Simulation summary

## bcc Na
GGA-PBEsol results
Voigt-Reuss-Hill Poisson ratio ν_VRH: 0.352
expt.: Poisson's ratio = 0.34 (bcc, 298 K, annealed)

## rocksalt TiC
GGA-PBEsol results
Voigt-Reuss-Hill Poisson ratio ν_VRH: 0.212
aggregate compressional wave velocity V_P: 10.18 km/s
aggregate shear-wave velocity V_S: 6.157 km/s
Debye temperature from elastic wave velocities: 943.6 K
expt.: Poisson's ratio = 0.19 (face centered cubic), longitudinal speed of sound = 10.03 km/s (298 K), transverse speed of sound = 6.1 km/s (ceramic, 96% dense, pulse-echo ultrasonic), Debye temperature = 845 K (calorimetric)

## zincblende GaAs
GGA-PBEsol results
Voigt-Reuss-Hill Poisson ratio ν_VRH: 0.242
calculated Vickers hardness (empirical relation): 6.502 GPa
aggregate compressional wave velocity V_P: 4.890 km/s
aggregate shear-wave velocity V_S: 2.851 km/s
Debye temperature from elastic wave velocities: 332.7 K
expt.: Poisson's ratio = 0.24, Knoop hardness = 7.5 GPa (sphalerite, single crystal, 25 g load, varies with orientation), longitudinal speed of sound = 5.12 km/s, transverse speed of sound = 3.35 km/s (single crystal, 300 K, piezoelectrically active shear mode), Debye temperature = 362 K (273.2 K, calorimetric)

## rocksalt BaSe (Fm3̄m)
GGA-PBEsol results
Voigt-Reuss-Hill Poisson ratio ν_VRH: 0.259
aggregate compressional wave velocity V_P: 3.737 km/s
aggregate shear-wave velocity V_S: 2.132 km/s
Debye temperature from elastic wave velocities: 215.1 K

## rock-salt BaS (Fm-3m)
GGA-PBEsol results
Voigt-Reuss-Hill Poisson ratio ν_VRH: 0.265
aggregate compressional wave velocity V_P: 4.283 km/s
aggregate shear-wave velocity V_S: 2.422 km/s
Debye temperature from elastic wave velocities: 253.3 K

## Li₃Sb (Fm3̄m), pressure: 1.5 GPa
GGA-PBEsol results
Voigt-Reuss-Hill Poisson ratio ν_VRH: 0.188
aggregate compressional wave velocity V_P: 4.735 km/s
aggregate shear-wave velocity V_S: 2.934 km/s
Debye temperature from elastic wave velocities: 379.3 K

## BN (F4̄3m)
GGA-PBEsol results
Voigt-Reuss-Hill Poisson ratio ν_VRH: 0.122
calculated Vickers hardness (empirical relation): 58.87 GPa
aggregate compressional wave velocity V_P: 16.06 km/s
aggregate shear-wave velocity V_S: 10.54 km/s
Debye temperature from elastic wave velocities: 1905 K
expt.: Poisson's ratio = 0.15 (cubic), Vickers hardness = 63 GPa, longitudinal speed of sound = 16365 m/s (cubic, polycrystal, sintered single-phase compact), transverse speed of sound = 10780 m/s (zinc blende, average calculated from measured elastic moduli), Debye temperature = 1860 K (calorimetric, T→0 limit from published cryogenic heat capacities)

## PbF₂ (Fm3̄m)
GGA-PBEsol results
Voigt-Reuss-Hill Poisson ratio ν_VRH: 0.359
aggregate compressional wave velocity V_P: 3.710 km/s
aggregate shear-wave velocity V_S: 1.741 km/s
Debye temperature from elastic wave velocities: 226.7 K
expt.: Poisson's ratio = 0.334 (fluorite, single crystal, 298 K, Hill average of single-crystal constants, resonance), longitudinal speed of sound = 3.43 km/s (fluorite, polycrystal), transverse speed of sound = 1.717 km/s (fluorite, 300 K, Hill average of single-crystal elastic constants, ultrasonic pulse), Debye temperature = 225 K (cubic, single crystal)

## beta-Mg₂Si, (001) biaxial strain, ε = -1.6%
GGA-PBEsol results
remark: doubtful
Voigt-Reuss-Hill Poisson ratio ν_VRH: 0.189
expt.: unstrained Mg2Si (Fm-3m): Poisson's ratio = 0.18

## Mo (Im-3m)
GGA-PBEsol results
Voigt-Reuss-Hill Poisson ratio ν_VRH: 0.305
aggregate compressional wave velocity V_P: 6.568 km/s
aggregate shear-wave velocity V_S: 3.478 km/s
Debye temperature from elastic wave velocities: 465.6 K
expt.: Poisson's ratio = 0.293 (bcc), longitudinal speed of sound = 6250 m/s, or 6.25 km/s (298 K), transverse speed of sound = 3350 m/s (298 K), Debye temperature = 450 K (calorimetric, low-temperature limit)

## K₂NiF₆ (Fm3̄m)
GGA-PBEsol results
Voigt-Reuss-Hill Poisson ratio ν_VRH: 0.280
aggregate compressional wave velocity V_P: 3.535 km/s
aggregate shear-wave velocity V_S: 1.954 km/s
Debye temperature from elastic wave velocities: 265.5 K

## Ni₃InN (Pm3̄m)
GGA-PBEsol results
Voigt-Reuss-Hill Poisson ratio ν_VRH: 0.343
aggregate compressional wave velocity V_P: 5.830 km/s
aggregate shear-wave velocity V_S: 2.849 km/s
Debye temperature from elastic wave velocities: 426.4 K

## KTaSe₃ (Pm3̄m)
GGA-PBEsol results
Voigt-Reuss-Hill Poisson ratio ν_VRH: 0.295
aggregate compressional wave velocity V_P: 4.494 km/s
aggregate shear-wave velocity V_S: 2.422 km/s
Debye temperature from elastic wave velocities: 272.6 K

## zinc-blende GaP (F-43m), +1.2% biaxial strain in the (001) plane
GGA-PBEsol results
Voigt-Reuss-Hill Poisson ratio ν_VRH: 0.232
aggregate compressional wave velocity V_P: 6.042 km/s
aggregate shear-wave velocity V_S: 3.571 km/s
Debye temperature from elastic wave velocities: 431.4 K
expt.: unstrained GaP (F-43m): Poisson's ratio = 0.305 (298 K), longitudinal speed of sound = 6.32 km/s (298 K), transverse speed of sound = 3.75 km/s; unstrained GaP (sphalerite, F-43m): Debye temperature = 446 K

## CsCl-type CaPd (Pm-3m)
GGA-PBEsol results
Voigt-Reuss-Hill Poisson ratio ν_VRH: 0.351
aggregate compressional wave velocity V_P: 3.966 km/s
aggregate shear-wave velocity V_S: 1.898 km/s
Debye temperature from elastic wave velocities: 231.1 K

## c-BP
GGA-PBEsol results
Voigt-Reuss-Hill Poisson ratio ν_VRH: 0.134
calculated Vickers hardness (empirical relation): 24.70 GPa
aggregate compressional wave velocity V_P: 11.36 km/s
aggregate shear-wave velocity V_S: 7.380 km/s
Debye temperature from elastic wave velocities: 1066 K
expt.: Poisson's ratio = 0.19, Vickers hardness = 33 GPa (indentation), Debye temperature = 985 K